Computed values

* monoclinic Sc3Ag2Ga4 [C2/m]: DFT (r2SCAN) (remark: metallic, and in good metals electrons carry most of the heat) bulk over shear modulus 1.72, longitudinal sound speed 5.04 km/s, transverse sound speed 2.88 km/s, mean sound speed 3.20 km/s, Debye temperature 362 K, minimum lattice thermal conductivity 0.87 W/(m K)
* orthorhombic Ba2Au3Ga [Pmm2]: DFT (r2SCAN) (remark: metallic, and in good metals electrons carry most of the heat) bulk over shear modulus 2.83, longitudinal sound speed 2.81 km/s, transverse sound speed 1.37 km/s, mean sound speed 1.54 km/s, Debye temperature 151 K, minimum lattice thermal conductivity 0.33 W/(m K)
* monoclinic TiAs2O7 [P21/c]: DFT (r2SCAN) bulk over shear modulus 0.84, longitudinal sound speed 4.65 km/s, transverse sound speed 3.15 km/s, mean sound speed 3.44 km/s, Debye temperature 427 K, minimum lattice thermal conductivity 1.1 W/(m K)
* triclinic Y4Zr3O12 [P1]: DFT (r2SCAN) bulk over shear modulus 2.21, longitudinal sound speed 7.17 km/s, transverse sound speed 3.81 km/s, mean sound speed 4.25 km/s, Debye temperature 537 K, minimum lattice thermal conductivity 1.5 W/(m K)
* rutile VO2: r²SCAN+U bulk over shear modulus 2.02, longitudinal sound speed 9.68 km/s, transverse sound speed 5.28 km/s, mean sound speed 5.89 km/s, Debye temperature 819 K, minimum lattice thermal conductivity 2.5 W/(m K); vs measured: VO2 (semiconducting (low-temperature), P21/c): Debye temperature 750 K (150 to 300 K, calorimetric, heat capacity)
* monoclinic Ba2Mg2As2O [C2/m]: DFT (r2SCAN) bulk over shear modulus 1.52, longitudinal sound speed 4.50 km/s, transverse sound speed 2.66 km/s, mean sound speed 2.95 km/s, Debye temperature 303 K, minimum lattice thermal conductivity 0.65 W/(m K)
* C18H16Cl2N4O2S2 [P-1]: r²SCAN+rVV10 bulk over shear modulus 1.87, longitudinal sound speed 3.79 km/s, transverse sound speed 2.12 km/s, mean sound speed 2.36 km/s, Debye temperature 321 K, minimum lattice thermal conductivity 0.94 W/(m K)
* monoclinic Y2RhBi [P21/m]: r²SCAN+rVV10 (remark: metallic, and in good metals electrons carry most of the heat) bulk over shear modulus 2.32, longitudinal sound speed 3.89 km/s, transverse sound speed 2.03 km/s, mean sound speed 2.28 km/s, Debye temperature 231 K, minimum lattice thermal conductivity 0.52 W/(m K)
* hexagonal Sc3Cu3Ge2Si [P-62m]: DFT (r2SCAN) (remark: metallic, and in good metals electrons carry most of the heat) bulk over shear modulus 1.46, longitudinal sound speed 6.19 km/s, transverse sound speed 3.70 km/s, mean sound speed 4.10 km/s, Debye temperature 486 K, minimum lattice thermal conductivity 1.2 W/(m K)
* rhombohedral MgPd2In4 [R-3m]: DFT (r2SCAN) (remark: metallic, and in good metals electrons carry most of the heat) bulk over shear modulus 3.32, longitudinal sound speed 3.52 km/s, transverse sound speed 1.63 km/s, mean sound speed 1.84 km/s, Debye temperature 193 K, minimum lattice thermal conductivity 0.47 W/(m K)
* tetragonal AgZn6Al [P4/mmm]: DFT (r2SCAN) (remark: metallic, and in good metals electrons carry most of the heat) bulk over shear modulus 3.32, longitudinal sound speed 4.18 km/s, transverse sound speed 1.94 km/s, mean sound speed 2.18 km/s, Debye temperature 264 K, minimum lattice thermal conductivity 0.74 W/(m K)
* tetragonal SrAlGeF [P4/nmm]: DFT (r2SCAN) (remark: metallic, and in good metals electrons carry most of the heat) bulk over shear modulus 1.69, longitudinal sound speed 4.92 km/s, transverse sound speed 2.83 km/s, mean sound speed 3.15 km/s, Debye temperature 346 K, minimum lattice thermal conductivity 0.81 W/(m K)
* monoclinic K2Mg2TeO6 [C2/m]: DFT (r2SCAN) bulk over shear modulus 1.74, longitudinal sound speed 6.14 km/s, transverse sound speed 3.50 km/s, mean sound speed 3.89 km/s, Debye temperature 483 K, minimum lattice thermal conductivity 1.3 W/(m K)
* orthorhombic HfO2 [Pbca]: DFT (r2SCAN) bulk over shear modulus 2.10, longitudinal sound speed 6.03 km/s, transverse sound speed 3.26 km/s, mean sound speed 3.63 km/s, Debye temperature 479 K, minimum lattice thermal conductivity 1.4 W/(m K); vs measured: HfO2 (P21/c): Debye temperature 484 K (polycrystal, from elastic constants, from sonic-resonance elastic moduli)
* Ba5Mg4Ag [P4/mmm]: DFT (r2SCAN) (remark: metallic, and in good metals electrons carry most of the heat) bulk over shear modulus 1.65, longitudinal sound speed 2.97 km/s, transverse sound speed 1.72 km/s, mean sound speed 1.91 km/s, Debye temperature 166 K, minimum lattice thermal conductivity 0.30 W/(m K)
* ZrRu2IrB [P4/mmm]: DFT (r2SCAN) (remark: metallic, and in good metals electrons carry most of the heat) bulk over shear modulus 1.62, longitudinal sound speed 6.37 km/s, transverse sound speed 3.71 km/s, mean sound speed 4.11 km/s, Debye temperature 510 K, minimum lattice thermal conductivity 1.3 W/(m K)
* tetragonal BaSe3 [P-421m]: r²SCAN+rVV10 bulk over shear modulus 1.57, longitudinal sound speed 3.50 km/s, transverse sound speed 2.05 km/s, mean sound speed 2.28 km/s, Debye temperature 223 K, minimum lattice thermal conductivity 0.46 W/(m K)
* tetragonal CePd2Si2 [I4/mmm]: DFT (r2SCAN) (remark: metallic, and in good metals electrons carry most of the heat) bulk over shear modulus 2.11, longitudinal sound speed 5.20 km/s, transverse sound speed 2.80 km/s, mean sound speed 3.13 km/s, Debye temperature 357 K, minimum lattice thermal conductivity 0.88 W/(m K)
* monoclinic C8H18N3S3V [P21]: r²SCAN+rVV10 bulk over shear modulus 1.83, longitudinal sound speed 3.72 km/s, transverse sound speed 2.09 km/s, mean sound speed 2.33 km/s, Debye temperature 328 K, minimum lattice thermal conductivity 0.98 W/(m K)
* monoclinic Sc6Sb5Se [C2/m]: DFT (r2SCAN) (remark: metallic, and in good metals electrons carry most of the heat) bulk over shear modulus 1.63, longitudinal sound speed 4.94 km/s, transverse sound speed 2.87 km/s, mean sound speed 3.19 km/s, Debye temperature 326 K, minimum lattice thermal conductivity 0.70 W/(m K)
* tetragonal Y3PtAu2 [P4/mmm]: DFT (r2SCAN) (remark: metallic, and in good metals electrons carry most of the heat) bulk over shear modulus 3.01, longitudinal sound speed 3.74 km/s, transverse sound speed 1.79 km/s, mean sound speed 2.02 km/s, Debye temperature 213 K, minimum lattice thermal conductivity 0.51 W/(m K)
* monoclinic YAg(SO4)2 [P21/m]: DFT (r2SCAN) bulk over shear modulus 3.29, longitudinal sound speed 4.04 km/s, transverse sound speed 1.88 km/s, mean sound speed 2.12 km/s, Debye temperature 266 K, minimum lattice thermal conductivity 0.77 W/(m K)
* PtCu8 [I4/mmm]: DFT (r2SCAN) (remark: metallic, and in good metals electrons carry most of the heat) bulk over shear modulus 2.86, longitudinal sound speed 4.86 km/s, transverse sound speed 2.37 km/s, mean sound speed 2.66 km/s, Debye temperature 347 K, minimum lattice thermal conductivity 1.0 W/(m K)
* cubic NiZr6Cl15 [Im-3m]: DFT (r2SCAN) (remark: metallic, and in good metals electrons carry most of the heat) bulk over shear modulus 1.58, longitudinal sound speed 4.17 km/s, transverse sound speed 2.44 km/s, mean sound speed 2.71 km/s, Debye temperature 277 K, minimum lattice thermal conductivity 0.60 W/(m K)